Computed values

Compound  Symmetry  System  Method  Result  measured
Ca8CdTl2  C2/m, monoclinic  -  DFT-r2SCAN  total magnetic moment per atom 0.02 μB/atom  -
CuLa5Sb3  P63/mcm, hexagonal  -  DFT-PBEsol  total magnetic moment per atom 0.00 μB/atom  -
CaCm(PO4)2  P-1, triclinic  -  DFT-r2SCAN  plasma frequency ωp 0.73 eV; vF,rms 0.77 ×10⁵ m/s; ρ0λ product 76.4 ×10⁻¹⁶ Ω m²; minimum unscreened plasma frequency 0.59 eV; maximum Drude plasma frequency 0.90 eV; resistivity–mean free path product along the best axis 54.9 ×10⁻¹⁶ Ω m²  -
Sc2O3  R-3c  at 300 K  DFT-r2SCAN  lattice thermal conductivity along the a axis 16 W/(m K); lattice thermal conductivity along the b axis 16 W/(m K); lattice part of the thermal conductivity along c 16 W/(m K)  Sc2O3 (Ia-3): thermal conductivity = 17 W/(m K) (polycrystal, 300 K)